When Sr3La (Pm-3m) is calculated with PET-OMAD-S (machine-learned potential), the volume is 46.3 Å³/atom.
We ran DFT (r2SCAN) on KIr2SnSb (P4/nmm) and found that its bulk modulus is 38 GPa.
We ran PET-OMAD-S (machine-learned potential) on In2GaP2As (I-4m2) (remark: without LO-TO splitting) and found that its highest zone-center phonon is 324 cm-1.
When K2FeSbSe4 (P-1) is calculated with r2SCAN+rVV10, the magnetic moment is 0.00 μB/atom.
We ran r2SCAN+rVV10 on CsGaTeSe (C2/m) and found that its magnetic moment is 0.00 μB/atom.
When barium disulfide (C2/c) is calculated with r2SCAN+rVV10, the density is 3.82 g/cm³, the energy above competing phases is 6 meV/atom and the cohesive energy is 4.48 eV/atom. When it is measured, the density is 3.84 g/cm³ (YbS2 type, single crystal, X-ray density, X-ray diffraction).
When Li2(OH)I (Pnma) is calculated with DFT (r2SCAN), the volume is 19.1 Å³/atom. In the lab, Li2(OH)I (Pnma) shows a volume of 19.12 Å³/atom (diffraction).
We ran DFT (PBEsol) on Fe-site Mn (MnFe) in ScBi2FeO6 (R3) (site fraction 1/4) (remark: not the ground state) and found that its net spin moment of the cell is 19 μB and its largest spin moment on one atom is 3.679 μB.
When TiCuAl2 (P-6m2) is calculated with DFT (r2SCAN), the formation energy is -0.26 eV/atom.
When Ba2PbBiO6 (Fm-3m) is calculated with DFT (r2SCAN), the density is 8.04 g/cm³, the energy above competing phases is 11 meV/atom, the cohesive energy is 4.57 eV/atom and the states at Fermi level is 0.08 per eV per atom.
When Ba3CdF8 (Pm-3m) is calculated with DFT (PBEsol), the bulk modulus is 71 GPa.
We ran DFT (PBE) on tantalum orthoborate (I4_1/a) and found that its formation energy is -2.46 eV/atom.
When La2Ni2I (P-1) is calculated with DFT (r2SCAN), the phonon-limited resistivity at 300 K along the best direction in r2SCAN is 91.55 μΩ cm, the ratio of the highest to the lowest resistivity by direction in r2SCAN is 4.55, the phonon-limited resistivity at 77 K by Ziman's formula in r2SCAN is 27.70 μΩ cm, the rise of the phonon-limited resistivity with temperature at 300 K in r2SCAN is 0.347 % per K, the Drude lifetime of the electrons at 300 K in r2SCAN is 9.6 fs and the plasma energy in r2SCAN is 1.94 eV.
When a free-standing 2D crystal of WMoSe4 is calculated with HSEsol, the electron affinity is 3.62 eV.
We ran LAK on lanthanum scandium oxide (R-3c) and found that its hole mass (harmonic mean over directions) is 0.900 m_e.
When bismuth oxyselenide (I4/mmm) is calculated with PBE+D4, the electron effective mass is 0.16 m_e. In experiments on Bi2O2Se (I4/mmm), the electron mass is 0.14 m_e (body-centred tetragonal, single crystal, in the basal plane, 10 K, ARPES).
We ran DFT (r2SCAN) on KNaZnO2 (C2/c) and found that its magnetic moment is 0.00 μB/atom.
When the (001) surface of Ta (Im-3m) (11.5 Å film) is calculated with DFT (r2SCAN), the work function is 3.85 eV. When it is measured, the work function is 4.15 eV (single crystal, (001) face).
We ran DFT (PBE) on Gd2O2(CN2) (P-3m1) and found that its density is 6.21 g/cm³, its energy above competing phases is -65 meV/atom and its cohesive energy is 6.69 eV/atom.
We ran DFT (PBE) on vanadium(III) borate (P-1) and found that its largest atomic moment is 1.11 μB, its magnetisation is 0.00 T and its lead of parallel spins over the best other order is -67.7 meV per magnetic atom. Experiment gives VBO3 (R-3c) a saturation moment per atom of 0.362 μB (single crystal, static magnetisation).
When CuGaO2 grown in a hydrogen ambient (10^0 bar, 910 °C, anion share 0.7, Cu share 0.5) with Mg at a doping level of 10^18 cm⁻³ and given a post-growth anneal at 600 °C is calculated with r2SCAN (remark: hydrogen from H2 or its compound with the anion, whichever gives it the lower chemical potential), the log10 of the holes per cm³ is 19.53, the log10 of the compensating charge per cm³ is 14.58 and the supersaturation is -1.10 eV.
When Bi2ScGaO6 (R3) is calculated with vdW-DF3-opt2, the density is 8.09 g/cm³ and the energy above competing phases is 18 meV/atom.
We ran DFT (LDA) on CuAu-ordered GaAlN2 and found that its calculated smallest direct gap is 2.860 eV.
When YAl2Si2 (P-3m1) is calculated with PET-OMAD-S (machine-learned potential), the shear modulus (Hill average) is 37.53 GPa, the Young's modulus (Hill average) is 97.44 GPa, the elastic constant C11 is 123.3 GPa, the elastic constant C12 is 58.10 GPa, the elastic constant C13 is 60.01 GPa and the elastic constant C33 is 121.7 GPa.